First-principles data

r2SCAN with independent particles and HSE06's gap run on FrH (Pm3̄m) finished: reciprocal dispersive power = 13.3, spread in the absorption edge across light polarizations = 0.00 eV, independent-particle electronic dielectric constant = 3.50, photovoltaic efficiency limit for an absorber thickness of 500 nm = 2.5 %, linear absorption coefficient at a wavelength of 589 nm = 0.00 per μm
r2SCAN+rVV10 run on gamma-In₂S₃ (P3̄m1) finished: mean atomic volume = 23 Å3/atom; vs expt.: In2S3 (R-3c): volume = 21.83 Å³/atom (diffraction)
r2SCAN run on PmZnSbO (P4/nmm) finished: V_zz at the Zn nucleus = -0.98 ×10²¹ V/m², asymmetry parameter of the electric field gradient at Zn = 0.00, magnitude of the Zn quadrupole coupling constant = 2.88 MHz, position of the highest-frequency peak in the zinc NQR spectrum = 0.865 MHz, V_zz at the Sb nucleus = 4.92 ×10²¹ V/m², asymmetry parameter of the electric field gradient at Sb = 0.00
HSE12s run on YTiRh₂ (P4/mmm) finished: calculated electronic band gap = 0.0 eV
r2SCAN+U run on FeRhTeO₆ (P4₂nm) finished: Curie–Weiss temperature = -88 K
r2SCAN+rVV10 run on C₁₃H₁₇N₃O (Cc) finished: average volume of carbon atoms by Bader partitioning = 7.9 Å³, average volume of hydrogen atoms by Bader partitioning = 6.3 Å³, average volume of oxygen atoms by Bader partitioning = 12.0 Å³, average volume of nitrogen atoms by Bader partitioning = 19.1 Å³
r2SCAN run on Y₃Mg₃Zn₈ (Immm) finished: unscreened Drude plasma frequency ħω_p = 4.06 eV, lowest principal unscreened plasma frequency = 3.36 eV, energy of the lowest plasmon mode = 12.70 eV, localized surface plasmon resonance quality factor −ε_1/ε_2 at 633 nm = 0.71, solar absorptance of an opaque sample = 34 %, T_lum (film thickness 10 nm) = 30 %
r2SCAN run on MoNi₁₄Ga (P4/mmm) finished: number of 4p electrons per gallium atom in filled states = 2.7, mean energy of the filled gallium 4p states measured from the Fermi level = -4.53 eV